Computed values

At the r2SCAN+U level, Ca2MnPoO6 (P21/m) shows a highest magnetic moment on any atom of 3.05 μ_B, a magnetization of 0.00 T, a Fermi-level spin polarization magnitude of 0.0 % and a lowest energy among non-FM spin configurations, referenced to FM of -6 meV per magnetic atom.
At the DFT (r2SCAN) level, cadmium pyrosulfate (#5) shows an E_form of -1.40 eV per atom.
According to PBE+D3(BJ), alpha-quartz germanium oxide(0001) surface (#154) (film thickness 7.6 Å) has a surface energy per unit area of 1.10 J m-2.
According to r2SCAN+rVV10, RbTiTe2 (#160) has an E_form of -0.96 eV per atom.
At the RPBE level, yttrium thiophosphate (#82) (keeping the InPS4 lattice) shows a CBM effective mass of 5.48 m₀.
According to HSE06@PBE, NaCl-type strontium sulphide ((001)-plane biaxial strain: +0.75%) has a computed electronic band gap of 3.48 eV. Measurements on unstrained SrS (Fm-3m) find a band gap of 4.1 eV (298 K).
At the rVV10 level, RuVN2 (#187) shows a computed electronic band gap of 0.00 eV.
According to DFT (r2SCAN), Ca2PtRhO6 (#14) has a crystallographic density Dx of 6.90 g/cc, an energy above the convex hull of competing phases of 41 meV atom⁻¹, a cohesive energy (E_coh) of 5.05 eV per atom and an electronic density of states at the Fermi level N(EF) of 0.17 per eV per atom.
At the r2SCAN, of the electrons alone, at long wavelengths level, SmBi(PO4)2 (#4) shows an optical refractive index of 1.933 and a Δn of 0.069.
According to DD-r2SCANH with spin-orbit coupling, Ba2GaSbO6 (Fm-3m) has a bandgap difference (lowest direct − fundamental, DD-r2SCANH) of 0.00 eV.
According to DFT (r2SCAN), SrLa3Ga4Al2 (#59) has a crystallographic density Dx of 5.22 g/cc, an energy above the convex hull of competing phases of 22 meV atom⁻¹, a cohesive energy (E_coh) of 3.85 eV per atom and an electronic density of states at the Fermi level N(EF) of 0.56 per eV per atom.
According to DFT (PBEsol), indium(III) phosphide (P = 2 GPa) has an a-axis lattice constant of 5.827 angstrom, a crystallographic density Dx of 4.896 g/cc, a mean distance to the closest neighbouring atom of 2.523 angstrom, a minimum first-shell coordination distance d_min of P of 2.523 angstrom, a d_max from P to its first coordination shell of 2.523 angstrom and a change in cell volume of -2.768 %. Experimentally, InP (zinc blende, F-43m) at ambient pressure has a = 5.868 Å (synchrotron powder XRD). Experimentally, InP (zincblende, F-43m) at ambient pressure has a density of 4.8 g/cm³.